Simulation summary

Q: What does r2SCAN+rVV10 give for CoRhBi in I-4m2?
A: The largest atomic moment is 2.03 μB, the magnetisation is 0.00 T, the size of the spin polarisation at Fermi level is 0.00 % and the lead of parallel spins over the best other order is -37.2 meV per magnetic atom.

Task: estimate the r²SCAN result for CrRu3 in P6_3/mmc.
Answer: largest atomic moment 2.39 μB, magnetisation 0.17 T, size of the spin polarisation at Fermi level 3 % and lead of parallel spins over the best other order 66 meV per magnetic atom

Task: estimate the r²SCAN result for Nd2PdPb in Amm2 (remark: 4f moments left out; the magnetic order is undecided).
Answer: largest atomic moment 0.13 μB, magnetisation 0.03 T and size of the spin polarisation at Fermi level 10 %

Task: estimate the r²SCAN result for SrLa3Cr4O12 in Cm.
Answer: largest atomic moment 2.16 μB, magnetisation 0.00 T, size of the spin polarisation at Fermi level 0.00 % and lead of parallel spins over the best other order -56 meV per magnetic atom

Q: What does r2SCAN+U give for LiCrB2O4(OH)2 in C2/c?
A: The largest atomic moment is 2.39 μB, the magnetisation is 0.00 T and the lead of parallel spins over the best other order is -33 meV per magnetic atom.

Task: estimate the r²SCAN result for ZrTi2N2 in P-3m1 (remark: the magnetic order is undecided).
Answer: largest atomic moment 0.11 μB, magnetisation 0.07 T, size of the spin polarisation at Fermi level 12 % and lead of parallel spins over the best other order 2 meV per magnetic atom

Q: What does r²SCAN give for Mn4FeGe3 in P-31m?
A: The largest atomic moment is 3.45 μB, the magnetisation is 1.58 T, the size of the spin polarisation at Fermi level is 15 % and the lead of parallel spins over the best other order is 90 meV per magnetic atom.
As measured, Mn0.8Fe0.2Ge0.6 (alloy, P63/mcm) has a saturation moment per atom of 1.312 μB (Sucksmith balance).

Q: What does r²SCAN give for Fe8AuSe15 in P1?
A: The largest atomic moment is 3.32 μB, the magnetisation is 0.02 T and the lead of parallel spins over the best other order is -125 meV per magnetic atom.

Q: What does r2SCAN+rVV10 give for Np3Te4 in I-43d?
A: The largest atomic moment is 4.01 μB, the magnetisation is 0.72 T, the size of the spin polarisation at Fermi level is 99 % and the lead of parallel spins over the best other order is 31 meV per magnetic atom.

Task: estimate the r2SCAN+U result for Cu2Mn4Ta4O15 in R-3c.
Answer: largest atomic moment 4.14 μB, magnetisation 0.00 T and lead of parallel spins over the best other order -22 meV per magnetic atom

Q: What does r²SCAN give for BiNi2ScO6 in R3?
A: The largest atomic moment is 1.59 μB, the magnetisation is 0.00 T and the lead of parallel spins over the best other order is -53 meV per magnetic atom.

Task: estimate the r2SCAN+U result for MnSn2O6 in P42/mnm.
Answer: largest atomic moment 2.67 μB, magnetisation 0.35 T and lead of parallel spins over the best other order 4 meV per magnetic atom

Task: estimate the r²SCAN result for MnPt7 in Fm-3m.
Answer: largest atomic moment 4.21 μB, magnetisation 0.00 T, size of the spin polarisation at Fermi level 0.00 % and lead of parallel spins over the best other order -45 meV per magnetic atom

Task: estimate the r2SCAN+rVV10 result for manganese(II) selenide in P6_3mc.
Answer: largest atomic moment 4.24 μB, magnetisation 0.00 T and lead of parallel spins over the best other order -132.9 meV per magnetic atom

Task: estimate the r²SCAN result for Ca12V7MoO32 in P1 (remark: the magnetic order is undecided).
Answer: largest atomic moment 0.40 μB, magnetisation 0.02 T and lead of parallel spins over the best other order 0.0 meV per magnetic atom

Task: estimate the r²SCAN result for Co4Ni4Pd in I4/mmm.
Answer: largest atomic moment 1.99 μB, magnetisation 1.24 T, size of the spin polarisation at Fermi level 74 % and lead of parallel spins over the best other order 7 meV per magnetic atom

Task: estimate the r²SCAN result for YFeSi in P4/nmm.
Answer: largest atomic moment 2.87 μB, magnetisation 0.55 T, size of the spin polarisation at Fermi level 52 % and lead of parallel spins over the best other order 10 meV per magnetic atom

Task: estimate the r2SCAN+rVV10 result for EuCuGa2 in Cmcm.
Answer: largest atomic moment 6.78 μB, magnetisation 0.00 T, size of the spin polarisation at Fermi level 0.00 % and lead of parallel spins over the best other order -5 meV per magnetic atom

Q: What does r²SCAN give for InTi2S4 in Fd-3m?
A: The largest atomic moment is 0.99 μB, the magnetisation is 0.00 T, the size of the spin polarisation at Fermi level is 0.00 % and the lead of parallel spins over the best other order is -13 meV per magnetic atom.

Task: estimate the r²SCAN result for TiMn2Rh in I4/mmm.
Answer: largest atomic moment 3.56 μB, magnetisation 0.00 T, size of the spin polarisation at Fermi level 0.00 % and lead of parallel spins over the best other order -64 meV per magnetic atom

Q: What does r2SCAN+U+rVV10 give for MgCr(CO3)2 in P2_1/c?
A: The largest atomic moment is 3.19 μB and the lead of parallel spins over the best other order is -1 meV per magnetic atom.

Q: What does r2SCAN+rVV10 give for MnZn2Ga2P4 in Cm?
A: The largest atomic moment is 3.57 μB, the magnetisation is 0.12 T, the size of the spin polarisation at Fermi level is 38 % and the lead of parallel spins over the best other order is -31 meV per magnetic atom.

Q: What does r²SCAN give for Ba2LaRuO6 in C2/m?
A: The largest atomic moment is 1.61 μB, the magnetisation is 0.00 T and the lead of parallel spins over the best other order is -33 meV per magnetic atom.
Experimentally, it has an ordered moment of 1.96 μB (for Ru, give or take 0.1, by neutron diffraction).

Task: estimate the r²SCAN result for Pt3RhO5 in P4_2/m (remark: the magnetic order is undecided).
Answer: largest atomic moment 0.44 μB, magnetisation 0.25 T, size of the spin polarisation at Fermi level 65 % and lead of parallel spins over the best other order 6.3 meV per magnetic atom